Simulation summary

HSE06 hybrid DFT gives CrY₃O₆ [R3̄] a maximum absolute local magnetic moment on Cr (atomic-sphere integration) of 2.54 μB.
HSE06 hybrid DFT gives Sr2CoRhO5 [Cmc21] a maximum absolute local magnetic moment on Co (atomic-sphere integration) of 2.80 μB and a maximum absolute local magnetic moment on O (atomic-sphere integration) of 0.32 μB.
HSE06 hybrid DFT gives V₃Tl₂LiF₁₂ [R3̄m] a maximum absolute local magnetic moment on V (atomic-sphere integration) of 1.51 μB.
HSE06 hybrid DFT gives IrFeMgO₆ [P3̄1c] a maximum absolute local magnetic moment on Fe (atomic-sphere integration) of 4.01 μB and a maximum absolute local magnetic moment on Ir (atomic-sphere integration) of 0.78 μB.
HSE06 hybrid DFT gives WCrMnO₆ [P1̄] a maximum absolute local magnetic moment on Mn (atomic-sphere integration) of 3.45 μB and a maximum absolute local magnetic moment on Cr (atomic-sphere integration) of 2.38 μB.
HSE06 hybrid DFT predicts that Li3Fe3CrO8 [C2/m] has a maximum absolute local magnetic moment on Fe (atomic-sphere integration) of 4.03 μB, a maximum absolute local magnetic moment on Cr (atomic-sphere integration) of 1.72 μB and a maximum absolute local magnetic moment on O (atomic-sphere integration) of 0.21 μB.
HSE06 hybrid DFT predicts that IrCu₆O₈Cl [Fm3̄m] has a maximum absolute local magnetic moment on Cu (atomic-sphere integration) of 0.72 μB.
HSE06 hybrid DFT predicts that C₁₁H₁₅NO₇S₂V [P1̄] has a maximum absolute local magnetic moment on V (atomic-sphere integration) of 0.71 μB and a maximum absolute local magnetic moment on O (atomic-sphere integration) of 0.11 μB.
HSE06 hybrid DFT gives cesium manganese iodide [P6₃/mmc] a maximum absolute local magnetic moment on Mn (atomic-sphere integration) of 4.60 μB. In experiments on it, the ordered moment is 3.7 μB (for Mn, at a low temperature, by neutron scattering).
HSE06 hybrid DFT gives Cu2O(SO4) [C2/m] a maximum absolute local magnetic moment on Cu (atomic-sphere integration) of 0.75 μB and a maximum absolute local magnetic moment on O (atomic-sphere integration) of 0.15 μB. As measured, it has an ordered moment of 0.86 μB (monoclinic dolerophanite, for Cu, 1.5 K, neutron powder diffraction).
HSE06 hybrid DFT predicts that Ag₄FrCl₇ [Immm] has a maximum absolute local magnetic moment on Ag (atomic-sphere integration) of 0.19 μB.
HSE06 hybrid DFT gives Mn₂Ba₄NaO₉ [P321] a maximum absolute local magnetic moment on Mn (atomic-sphere integration) of 2.57 μB and a maximum absolute local magnetic moment on O (atomic-sphere integration) of 0.13 μB.
HSE06 hybrid DFT predicts that LiPtS₂O₈ [C2/m] has a maximum absolute local magnetic moment on Pt (atomic-sphere integration) of 0.57 μB.
HSE06 hybrid DFT gives K3Sr(BO3)2 [P-3m1] a maximum absolute local magnetic moment on O (atomic-sphere integration) of 0.12 μB.
HSE06 hybrid DFT predicts that Pa₃Tl₂Se₈ [C2/m] has a maximum absolute local magnetic moment on Pa (atomic-sphere integration) of 0.47 μB.
HSE06 hybrid DFT predicts that CrMgAgCl₆ [P3̄1c] has a maximum absolute local magnetic moment on Cr (atomic-sphere integration) of 2.78 μB.
HSE06 hybrid DFT predicts that Ti₈NiCu₃S₁₆ [R3m] has a maximum absolute local magnetic moment on Ni (atomic-sphere integration) of 0.91 μB and a maximum absolute local magnetic moment on Ti (atomic-sphere integration) of 0.55 μB.
HSE06 hybrid DFT gives PaCaBa₂O₆ [P2₁/c] a maximum absolute local magnetic moment on O (atomic-sphere integration) of 0.17 μB.
HSE06 hybrid DFT gives AlFeCuO₄ [P2₁] a maximum absolute local magnetic moment on Fe (atomic-sphere integration) of 3.83 μB, a maximum absolute local magnetic moment on Cu (atomic-sphere integration) of 0.75 μB and a maximum absolute local magnetic moment on O (atomic-sphere integration) of 0.21 μB.
HSE06 hybrid DFT gives CeLiCs₂I₆ [Fm3̄m] a maximum absolute local magnetic moment on Ce (atomic-sphere integration) of 1.00 μB.
HSE06 hybrid DFT gives FeCuLuBaO₅ [P4mm] a maximum absolute local magnetic moment on Fe (atomic-sphere integration) of 3.77 μB, a maximum absolute local magnetic moment on Cu (atomic-sphere integration) of 0.67 μB and a maximum absolute local magnetic moment on O (atomic-sphere integration) of 0.22 μB.
HSE06 hybrid DFT predicts that SnMnTl₂I₆ [R3] has a maximum absolute local magnetic moment on Mn (atomic-sphere integration) of 4.60 μB.
HSE06 hybrid DFT gives KNi3(CO3)4 [R32] a maximum absolute local magnetic moment on Ni (atomic-sphere integration) of 1.66 μB.
HSE06 hybrid DFT gives AlBa₄P₄ [P4₂/nmc] a maximum absolute local magnetic moment on P (atomic-sphere integration) of 0.12 μB.